Simulation summary

Q: What does r2SCAN meta-GGA give for Sc$_6$OsZn$_5$ intermetallic (space group Cmmm, No. 65)?
A: The CIELAB lightness L* is 75, the CIE 1976 a* coordinate is -1, the CIE 1976 b* coordinate is -1 and the C* value in CIELAB color space is 2.

Q: What does r2SCAN meta-GGA give for Cr$_2$NiPt$_6$ intermetallic (space group Fmmm, No. 69)?
A: The modulus of rigidity is 102 GPa, the Young's modulus E is 267 GPa, the lateral contraction ratio ν is 0.31, the density is 17.2 g/cm^3, the B is 229 GPa and the universal anisotropy index A^U is 0.37.

Task: estimate the r2SCAN+U result for scandium gallium molybdenum oxide (ScGa$_2$MoO$_6$) (space group C2/c, No. 15).
Answer: per-axis rms displacement of Sc atoms from equilibrium at 298 K 0.069 Å, per-axis rms displacement of Ga atoms from equilibrium at 298 K 0.066 Å, per-axis rms displacement of Mo atoms from equilibrium at 298 K 0.058 Å and per-axis rms displacement of O atoms from equilibrium at 298 K 0.077 Å

Task: estimate the r2SCAN meta-GGA result for Rb2PaTaO6 (space group Fm-3m).
Answer: ΔH$_f$ -3.10 eV/atom

Q: What does r2SCAN meta-GGA give for ZrSi$_2$ (zirconium disilicide) (space group Cmcm, No. 63) (+2% (010) biaxial strain)?
A: The cell volume per atom is 17.2 Å³/atom.
Measurements on unstrained ZrSi2 (Cmcm) find a volume of 16.71 Å³/atom (diffraction).

Q: What does r2SCAN meta-GGA give for strontium rhodium ruthenium oxide (Sr$_6$RhRu$_2$O$_{12}$) (space group C2/m, No. 12)?
A: The B/G ratio is 1.88, the v$_l$ is 6.39 km s⁻¹, the transverse sound velocity is 3.57 km s⁻¹, the mean acoustic wave velocity is 3.97 km s⁻¹, the characteristic Debye temperature Θ is 494 K and the κ$_L$,min is 1.3 W/m·K.

Task: estimate the r2SCAN meta-GGA result for La2Pd4AuGa3 (space group P-4m2).
Answer: interband contribution to ε$_2$ at 3 eV 9.0 and interband contribution to ε$_2$ at 5 eV 6.1

Task: estimate the HSE06 hybrid DFT result for L12 CrPt3 (space group Pm-3m).
Answer: stiffness matrix element C44 68.43 GPa, maximum spin magnetic moment on a single atom 3.483 μB, ν$_H$ 0.409, aggregate compressional wave velocity V$_P$ 3.825 km s⁻¹, polycrystalline shear wave velocity 1.499 km s⁻¹ and elastic-constant Debye temperature T$_D$ 206.0 K
When CrPt3 (Pm-3m) is measured, the ordered moment is 2.22 μB (for Cr, 300 K, ordered alloy).

Task: estimate the r2SCAN meta-GGA result for MoMnFe$_2$ intermetallic (space group F-43m, No. 216).
Answer: 450 nm reflectance 59 %, 550 nm reflectance 58 %, 633 nm reflectance 61 % and 650 nm reflectance 61 %

Q: What does r2SCAN meta-GGA give for magnesium manganese nitride (Mg$_6$MnN$_5$) (space group P6$_3$/mcm, No. 193)?
A: The energy above hull (E$_{hull}$) is 100 meV atom⁻¹, the atomisation energy per atom is 3.91 eV/atom and the density is 3.07 g/cm^3.

Q: What does r2SCAN meta-GGA give for KBePO$_4$ (potassium beryllium phosphate) (space group Pna2$_1$, No. 33)?
A: The B/G ratio is 1.57, the v$_l$ is 6.49 km s⁻¹, the transverse sound velocity is 3.81 km s⁻¹, the mean acoustic wave velocity is 4.23 km s⁻¹, the characteristic Debye temperature Θ is 542 K and the κ$_L$,min is 1.5 W/m·K.

Q: What does GGA-PBEsol give for Ta$_2$NbCN$_2$ (space group Ama2, No. 40)?
A: The ρ(300 K) is 24.0 micro-ohm cm.